Values from experiment

compound & method & volume of the conventional unit cell [Å³] \\
\hline
Tc5Si3 (W5Si3 type, I4/mcm, Z = 4) & experiment & 428.7 \\
Ca3(PO4)2 (R-3m, hexagonal axes, 39 atoms per cell, 300 K, synchrotron powder X-ray diffraction) & experiment & 446.3 \\
C6H9O4I (P212121, 80 atoms per cell, 120 K, diffraction) & experiment & 761.1 \\
La3InCoS7 (P63, Z = 2, 173 K, diffraction) & experiment & 557.8 \\
FeN (F-43m, Z = 4, diffraction) & experiment & 79.9 \\
NaAl11O17 (β-alumina, P63/mmc, 58 atoms per cell, Na2O-rich, 6.2-6.8% Na2O) & experiment & 610.6 \\
ErAgSn (P-62m, Z = 3) & experiment & 204.9 \\
V3Fe3C (eta (filled Ti2Ni type), Fd-3m, Z = 16) & experiment & 1287 \\
SrAl2O4 (hexagonal, P63, 42 atoms per cell, high-temperature polymorph) & experiment & 586.4 \\
Rb2MoCl6 (K2PtCl6 type, Fm-3m, Z = 4, X-ray powder diffraction) & experiment & 997 \\
OsS2 (pyrite, Pa-3, 12 atoms per cell) & experiment & 177.4 \\
ZnCl2 (α, I-42d, 12 atoms per cell) & experiment & 301 \\
RbTbSe2 (R-3m, hexagonal axes, 12 atoms per cell, 153 K, X-ray diffraction) & experiment & 364.4 \\
CuNH4MoS4 (I-4, Z = 2, 298 K, X-ray powder diffraction) & experiment & 346.2 \\
ScAs2H4NO7 (P21/c, Z = 4, 293 K, diffraction) & experiment & 701.1 \\
SiO2 (P1, 12 atoms per cell, diffraction) & experiment & 176.9 \\